DFT results

crystal & space group & case & method & remark & result & experiment \\
\hline
La$_{2}$CoSnO$_{6}$ & P2$_{1}$/c & Sn-119 Mossbauer data & r²SCAN & - & isomer shift against CaSnO3 or SnO2 (Sn) 0.20 mm/s; quadrupole splitting (Sn) 0.15 mm/s; field gradient Vzz (Sn) -1.65 ×10²¹ V/m²; field gradient's asymmetry (Sn) 0.71 & - \\
Rb3VO(CO3)(O2)2 & Cm & - & r²SCAN & - & shear modulus 11.9 GPa; Young's modulus 31.3 GPa; Poisson ratio 0.32; density 3.45 g/cm³; hydrostatic bulk modulus 28.3 GPa; universal anisotropy index 0.57 & - \\
La$_{4}$PSeS$_{2}$ & P2/m & - & r2SCAN+rVV10 & - & shear modulus 44.5 GPa; Young's modulus 113 GPa; Poisson ratio 0.27; density 5.71 g/cm³; hydrostatic bulk modulus 81.4 GPa; universal anisotropy index 1.7 & - \\
YBi(PO$_{4}$)$_{2}$ & I$\bar{4}$m2 & Y-site vanadium & r2SCAN with HSE06 band edges & further charges may be stable & unpaired electrons (charge +2) 0.00; unpaired electrons (charge +1) 1; unpaired electrons (charge 0) 2; unpaired electrons (charge -1) 3; unpaired electrons (charge -4) 2 & - \\
Sc$_{8}$Fe$_{3}$RuPd$_{4}$ & I4/mmm & uniaxial strain ∥ [001]: -0.5% & r²SCAN & - & volume 16.5 Å³ per atom & - \\
Lu$_{3}$S$_{2}$ & R$\bar{3}$m & - & HSE & - & bulk modulus 80 GPa & - \\
TiSnBi & Fddd & - & r²SCAN & - & states at the Fermi level per eV per atom of its element (Ti 3d) 0.87; states at the Fermi level per eV per atom of its element (Sn 5s) 0.023; states at the Fermi level per eV per atom of its element (Sn 5p) 0.36; states at the Fermi level per eV per atom of its element (Bi 6s) 0.019; states at the Fermi level per eV per atom of its element (Bi 6p) 0.31 & - \\
TlV$_{3}$O$_{8}$ & P2$_{1}$/m & - & r²SCAN & - & electrons per atom (filled shells, O 2p) 4.7; band centre from the valence band top (filled shells, O 2p) -2.57 eV & - \\
Li$_{3}$Y$_{2}$BiSe$_{6}$ & C2/m & - & r²SCAN & - & volume 23.6 Å³ per atom & - \\
La2YRh4Ge3 & P-4m2 & - & r²SCAN & - & energy of formation -0.95 eV per atom & - \\
NaCl-type CaSe & - & uniaxial strain ∥ [111]: +1.5% & DD-RSH-CAM & - & calculated smallest direct gap 4.524 eV & unstrained CaSe (Fm-3m): smallest direct gap 4.9 eV \\
Ti2In5 & P4/mbm & - & r²SCAN & - & net moment 0.00 μB per atom & - \\